Computed values

1. Li2PdH2 [I4/mmm]: PBE density of states within about 0.2 eV of the Fermi energy 0.085 states/eV per atom, unscreened plasma energy averaged over polarisation directions 3.161 eV, unscreened plasma energy in the basal plane 3.810 eV, intraband plasma frequency ω_p (E ∥ c) 0.970 eV, mean ρ_0 × λ over crystal directions 37.66 10⁻¹⁶ Ω m², in-plane ρλ product 25.93 10⁻¹⁶ Ω m²
2. PrP3O9 [C2221]: r²SCAN0 (remark: 4f levels left out) theoretical E_g (direct) 8.68 eV
3. Na3AuSe2 [R-3c]: HSE06 theoretical E_gap 2.93 eV
4. Y3Ni2 [Cmmm], spin-restricted: r2SCAN mass per unit volume 5.60 g/cm^3, cohesive energy 4.60 eV atom⁻¹, density of states at the Fermi level 1.05 per eV per atom; vs measured: Y3Ni2 (P41212): density = 5.52 g/cm³ (X-ray density, X-ray diffraction)
5. RbTa2AsS2 [P63/mmc], (0001) surface plane: r²SCAN+rVV10 electron work function 2.45 eV
6. HfZrSe4 [P2/m]: HSE06 theoretical E_g (direct) 1.22 eV
7. Ga3P2As [P3m1]: r²SCAN+D3(BJ) V/N 20.8 A^3/atom
8. Lu4SeS4 [I4/m]: r2SCAN net magnetic moment μ 0.00 μB/atom
9. CaAl2S4 [I-4]: PET-OMat-S (machine-learned potential) (remark: doubtful: it relaxed to a cell whose proportions differ from the given one's by over 8%) minimum optical phonon frequency ω_min at the Γ point (imaginary modes negative) 90.12 cm⁻¹
10. fcc Al, -0.5% (110) biaxial strain: r2SCAN density of states within about 0.2 eV of the Fermi energy 0.365 states/eV per atom, mean Fermi speed 14.93 10⁵ m/s, unscreened plasma energy averaged over polarisation directions 12.38 eV, mean ρ_0 × λ over crystal directions 5.302 10⁻¹⁶ Ω m²; vs measured: unstrained Al (Fm-3m): plasma energy = 14.98 eV, product of resistivity and mean free path = 7.6 10⁻¹⁶ Ω m² (single crystal, by Fuchs' model, residual resistivity against thickness)
11. Ta3C2Te2 [P-3m1]: r²SCAN+rVV10 mass per unit volume 11.55 g/cm^3, energy relative to competing phases 98 meV per atom, cohesive energy 7.00 eV atom⁻¹, density of states at the Fermi level 0.35 per eV per atom
12. Hf2ZrS6 [C2/m], 2D slab, thickness of 2 layers: PET-OMAD-S+D3(BJ) (machine-learned potential) energy of cleavage 0.70 J m-2
13. LaTaN2O [Fmmm], [010] axis strained uniaxially by +2%: PBE theoretical E_gap 0.78 eV; vs measured: unstrained LaTaN2O (C2/m): band gap = 1.99 eV (powder, diffuse reflectance)
14. YSc2Ga2N5 [R3m]: MACE-MPA-0 (machine-learned potential) minimum optical phonon frequency ω_min at the Γ point (imaginary modes negative) 69.93 cm⁻¹
15. Pb2O(SO4) [C2/m]: r²SCAN+rVV10 maximum zone-center phonon frequency without the nonanalytic correction 1092 cm⁻¹, phonon frequency ω of the strongest Raman-active mode with 120 < ω < 400 cm⁻¹ 154 cm⁻¹, Raman efficiency of the most intense line between 120 and 400 cm⁻¹ 214.6 10⁻⁹ per cm and steradian, total Raman scattering efficiency in the 120–400 cm⁻¹ range (excluding LO modes) 325.5 10⁻⁹ per cm and steradian, area of the dominant Raman band in the 120–400 cm⁻¹ window normalised to the whole-spectrum area 29 %
16. LaNiGe3 [I4mm]: r2SCAN V/N 18.8 A^3/atom